compound & space group & case & theory & remark & result & experiment \\
\hline
Gd$_{3}$Zn$_{11}$ & Immm & - & DFT (r2SCAN) & - & elastic stiffness C11 159 GPa; elastic stiffness C12 71.0 GPa; elastic stiffness C13 28.8 GPa; elastic stiffness C22 100 GPa; elastic stiffness C23 69.2 GPa; elastic stiffness C33 143 GPa & - \\
Cr$_{2}$AlC MAX phase & P6$_{3}$/mmc & - & DFT (PBEsol) & - & ρ 5.51 g/cm³; energy above the convex hull of competing phases -48 meV/atom; density of states at the Fermi level 0.73 per eV per atom & density 5.1 g/cm³ \\
Fm-3m Rh2P(110) on F-43m GaN(110) & - & - & r²SCAN+rVV10 & - & shortest nearest-neighbor distance across the interface 1.71 angstrom; dipole potential step across the interface 0.00 eV & - \\
CuP$_{10}$ & P$\bar{1}$ & mobile electrons & HSE06 + SOC & - & thermoelectric power at 900 K and a carrier density of 1e+18 cm⁻³ -666 μV/K; thermoelectric power at 900 K and a carrier density of 1e+19 cm⁻³ -468 μV/K; thermoelectric power at 900 K and a carrier density of 1e+20 cm⁻³ -272 μV/K; thermoelectric power at 900 K and a carrier density of 1e+21 cm⁻³ -91 μV/K & - \\
InGaAs2 & I-42d & interstitial H & DD-RSH-CAM & further charges may be stable & transition level (1-/1+) above E$_{v}$ 0.99 eV; transition level (1-/1+) below E$_{c}$ 0.00 eV & - \\
W2Mo & Fmmm & - & DFT (r2SCAN) & - & unscreened plasma energy of the conduction electrons 7.53 eV; smallest principal Drude plasma energy ħω_p 7.22 eV; lowest-energy plasmon 10.62 eV; α$_{s}$ (opaque sample) 37 %; luminous transmittance of a 10 nm thick film 16 %; width of the energy range where the principal components of Re ε differ in sign 0.00 eV & - \\
Zn2SiTe4 & I-42m & electrons & r²SCAN + SOC & - & maximum power factor per unit relaxation time (PF/τ) for Seebeck magnitudes ≥ 100 μV/K at 300 K 3.1 ×10¹⁰ W/(m K² s); maximum power factor per unit relaxation time (PF/τ) for Seebeck magnitudes ≥ 100 μV/K at 600 K 15 ×10¹⁰ W/(m K² s) & - \\
La$_{2}$Th$_{2}$O$_{7}$ & P$\bar{4}$m2 & - & hybrid DFT (HSE06) & - & calculated E$_{g}$ 4.21 eV & - \\
Sc$_{2}$GaTe & Cmcm & - & DFT (r2SCAN) & - & real part of the dielectric function at 633 nm 1.8; imaginary part of the relative permittivity at 633 nm 11 & - \\
Sr$_{2}$ZnP$_{2}$ & Ibam & erbium on the strontium site ($\mathrm{Er_{Sr}}$), in the growth that favours it most & r²SCAN+rVV10 with HSE06 band edges & - & E$_{f}$(q = +1, E$_{F}$ = E$_{VBM}$) 0.31 eV; E$_{f}$(q = 0, E$_{F}$ = E$_{VBM}$) 1.68 eV & - \\
RbWOBr4 & C2/m & - & r²SCAN+U+rVV10 & - & mean atomic volume 27.4 Å3/atom & - \\
BaCu2S2 & Pnma & - & hybrid DFT (HSE06) & - & calculated E$_{g}$ 2.14 eV & band gap 2.3 eV (α) \\
TmNiO3 & Pnma & - & r²SCAN+U & - & formation energy from the elements -2.57 eV/atom & - \\
RbEu$_{3}$F$_{10}$ & Fm$\bar{3}$m & at 300 K & DFT (r2SCAN) & - & third-order force as a percentage of the second-order force for classical thermal displacements 20; percentage share of four-phonon interactions in the scattering of heat-conducting phonons 17; percentage contribution of tunneling to thermal conductivity 20 & - \\
YbAs2O6 & P-31m & - & DFT (r2SCAN) & - & electric field gradient (EFG) V$_{zz}$ at arsenic nuclei 1.32 ×10²¹ V/m²; As quadrupolar asymmetry parameter η$_{Q}$ 0.00; magnitude of the As quadrupole coupling constant 9.93 MHz; highest nuclear quadrupole resonance frequency of arsenic 4.96 MHz; electric field gradient (EFG) V$_{zz}$ at oxygen nuclei -11.1 ×10²¹ V/m²; O quadrupolar asymmetry parameter η$_{Q}$ 0.89 & - \\
Pa-3 PtP2(100) on P63/mmc CuAlO2(10-10) & - & - & r²SCAN+rVV10 with HSE06 band edges & - & valence band lineup (film measured from the substrate) 1.62 eV; conduction band lineup (film measured from the substrate) -0.12 eV & - \\
AgCu2PS4 & I-42m & Zn on Cu's site, in the growth that favours it most & r²SCAN with HSE06 band edges & further charges may be stable & E$_{f}$(q = +1, E$_{F}$ = E$_{VBM}$) -0.23 eV; E$_{f}$(q = -1, E$_{F}$ = E$_{VBM}$) 3.67 eV & - \\
LaPtGa$_{3}$ & I4mm & - & DFT (r2SCAN) & - & lowest ω$_{opt}$(Γ) (< 0 if imaginary) 66.46 1/cm & - \\
C40 VSi$_{2}$ & P6$_{2}$22 & -1% uniaxial strain along [0001] & DFT (r2SCAN) & - & mean atomic volume 12.4 Å3/atom & unstrained VSi2 (P6422): volume 12.82 Å³/atom (diffraction) \\
Ni$_{3}$TeO$_{6}$ & R3 & - & r²SCAN+U & - & average Bader volume per Ni atom 8.9 Å3; average Bader volume per Te atom 8.7 Å3; average Bader volume per O atom 11.5 Å3 & - \\
Rb2TiBr6 & Fm-3m & holes & HSE06 + SOC & - & (PF/τ)_max (300 K) 20 ×10¹⁰ W/(m K² s); (PF/τ)_max (600 K) 47 ×10¹⁰ W/(m K² s); (PF/τ)_max (900 K) 63 ×10¹⁰ W/(m K² s) & - \\
Ca$_{2}$CuGe$_{3}$ & P6/mmm & - & DFT (r2SCAN) & - & imaginary part of the dielectric constant due to interband transitions at 0.5 eV 11; imaginary part of the dielectric constant due to interband transitions at 0.75 eV 17; imaginary part of the dielectric constant due to interband transitions at 1 eV 11; imaginary part of the dielectric constant due to interband transitions at 1.25 eV 7.4; imaginary part of the dielectric constant due to interband transitions at 1.5 eV 7.1; imaginary part of the dielectric constant due to interband transitions at 2 eV 15 & - \\
La$_{4}$Ni$_{3}$Sb$_{8}$ & I$\bar{4}$2m & - & r²SCAN+rVV10 & - & electric field gradient (EFG) V$_{zz}$ at lanthanum nuclei -3.13 ×10²¹ V/m²; La quadrupolar asymmetry parameter η$_{Q}$ 0.17; magnitude of the La quadrupole coupling constant 15.6 MHz; highest nuclear quadrupole resonance frequency of lanthanum 3.33 MHz & - \\
MgZnPb$_{2}$Br$_{8}$ & C2/m & -3% uniaxial strain along [010] & B1WC & - & calculated E$_{g}$ 3.39 eV & - \\